Computed values

* SnO2 (tin dioxide) (space group #72), P = 6 GPa: HSE06+D3 (remark: without LO-TO splitting) highest zone-center phonon frequency 712 cm⁻¹ [expt.: SnO2 (rutile, P42/mnm) at ambient pressure: highest zone-centre phonon 779.2 cm⁻¹ (powder, Raman)]
* CoFe2Ge (space group #123): HSE06 (remark: doubtful; without LO-TO splitting) highest zone-center phonon frequency 273 cm⁻¹
* Al3MoZr4 (space group #139): PBEsol (remark: doubtful: it relaxed to a cell whose proportions differ from the given one's by over 8%; without LO-TO splitting) highest zone-center phonon frequency 334 cm⁻¹
* Cd3N2 (cadmium nitride) (space group #164), fixed Ca3N2 cell: PBEsol (remark: without LO-TO splitting) highest zone-center phonon frequency 240 cm⁻¹
* Zn2NiTeO6 (space group C2/c): r²SCAN+U (remark: without LO-TO splitting) highest zone-center phonon frequency 721 cm⁻¹
* InMgCuTe3 (space group #20): r²SCAN (remark: without LO-TO splitting) highest zone-center phonon frequency 275 cm⁻¹
* α-gallium oxide (space group #167), +1% equibiaxial strain in (10-10): r²SCAN (remark: without LO-TO splitting) highest zone-center phonon frequency 689 cm⁻¹ [expt.: Ga2O3 (corundum, R-3c): highest zone-centre phonon 686.7 cm⁻¹ (film, Raman scattering)]
* GaCdPt2 (space group #123): PET-OMAD-S (machine-learned potential) (remark: without LO-TO splitting) highest zone-center phonon frequency 213 cm⁻¹
* AgRu (space group #221): r²SCAN (remark: without LO-TO splitting) highest zone-center phonon frequency 221 cm⁻¹
* AuNbTi (space group #129), +1.6% axial strain in the [100] direction: MACE-MPA-0 (machine-learned potential) (remark: without LO-TO splitting) highest zone-center phonon frequency 226 cm⁻¹
* Ca3MgO4 (space group #215), fixed MgCd3O4 cell: r²SCAN (remark: without LO-TO splitting) highest zone-center phonon frequency 521 cm⁻¹
* FeGa2S4 (iron thiogallate) (space group #82): r²SCAN (remark: has imaginary modes; without LO-TO splitting) highest zone-center phonon frequency 355 cm⁻¹
* In2WSbO8 (space group #65): PBEsol (remark: without LO-TO splitting) highest zone-center phonon frequency 792 cm⁻¹
* wurtzite-stannite HgCu2GeS4: r²SCAN (remark: without LO-TO splitting) highest zone-center phonon frequency 386 cm⁻¹
* Al2CuTi (space group #123), fixed ScCuAl2 cell: HSE06 (remark: without LO-TO splitting) highest zone-center phonon frequency 308 cm⁻¹
* BaGe2P2 (space group #105): r²SCAN (remark: without LO-TO splitting) highest zone-center phonon frequency 361 cm⁻¹